Computed values

According to DFT (PBEsol), Au₄In₃Sn₃Sb₂ [#160] has a cell volume per atom of 24.5 Å³/atom.

According to SevenNet-0 (machine-learned potential), SrLaAg₂Si₂ [#164] has a cell volume per atom of 24.7 Å³/atom.

At the SevenNet-l3i5 (machine-learned potential) level, LaMn₂ [#227] (remark: not the ground state) shows a cell volume per atom of 17.8 Å³/atom.

At the DFT (r2SCAN) level, PdGaSb [#216] shows a cell volume per atom of 20.4 Å³/atom.

At the PET-OMAD-S (machine-learned potential) level, CuLu₃Sb₂Te₂ [#115] shows a cell volume per atom of 34.9 Å³/atom.

According to DFT (PBEsol), stishovite (SiO2) [P42/mnm] (-3% uniaxial strain along [100]) has a cell volume per atom of 7.8 Å³/atom. Experimentally, unstrained SiO2 (P42/mnm) has a volume of 7.75 Å³/atom (diffraction).

At the MACE-MPA-0+D3(BJ) (machine-learned potential) level, ordered Sr₀.₅Ca₀.₅P₂O₄ [#8] shows a cell volume per atom of 16.1 Å³/atom.

At the DFT (r2SCAN) level, Ru2HfGa [P4/mmm] shows a cell volume per atom of 15.1 Å³/atom.

At the rev-vdW-DF2 level, SbB₂O₃F₃ [#2] shows a cell volume per atom of 12.5 Å³/atom.

According to DFT (r2SCAN), CuCdCr₄Se₈ [#216] has a cell volume per atom of 21.3 Å³/atom.

According to SevenNet-0 (machine-learned potential), Ti₃Nb₃Ge₂Si [#189] has a cell volume per atom of 16.6 Å³/atom.

According to SevenNet-l3i5 (machine-learned potential), Ca₂N₂S [#15] (uniaxial [010] strain of +1.6%) has a cell volume per atom of 17.6 Å³/atom.

According to r2SCAN+rVV10, ZnAs2F8 [C2/c] has a cell volume per atom of 14.0 Å³/atom.

According to PBE+D3, KBiSe₂ [#166] has a cell volume per atom of 29.8 Å³/atom. In experiments on it, the volume is 30.22 Å³/atom (298 K, diffraction).

At the DFT (r2SCAN) level, La₅Al₂Bi [#140] shows a cell volume per atom of 32.3 Å³/atom.

According to r2SCAN+rVV10, Sr₂CoO₃Cl [#129] (FM) (remark: doubtful: the run may have ended in a false, metastable or unconverged electronic or spin state) has a cell volume per atom of 15.2 Å³/atom. Experiment gives Sr2CoO3Cl (P4/nmm) a volume of 15.57 Å³/atom (diffraction).

According to HSE06+D3, Cs₂NaLi₄SbTe₂ [#139] has a cell volume per atom of 26.2 Å³/atom.

At the hybrid DFT (HSE06) level, ScPb₂ [#180] shows a cell volume per atom of 26.0 Å³/atom.

At the DFT (r2SCAN) level, MgAu₁₀ [#12] shows a cell volume per atom of 17.4 Å³/atom.

According to r2SCAN+U+rVV10, Cs₅RbZnCoO₅ [#8] has a cell volume per atom of 24.7 Å³/atom.

According to DFT (PBEsol), BeO [P42/mnm] (at 5 GPa) has a cell volume per atom of 7.0 Å³/atom. As measured, BeO (P42/mnm) at ambient pressure has a volume of 6.97 Å³/atom (diffraction).

According to r2SCAN+U, Fr₃NiFe₂O₆ [#147] has a cell volume per atom of 19.2 Å³/atom.

At the vdW-DF2 level, TiMo₂Al₉ [#69] shows a cell volume per atom of 15.8 Å³/atom.

At the DFT (LDA) level, KO2Cl [Cmcm] shows a cell volume per atom of 16.2 Å³/atom. When it is measured, the volume is 18.07 Å³/atom (293 K, diffraction).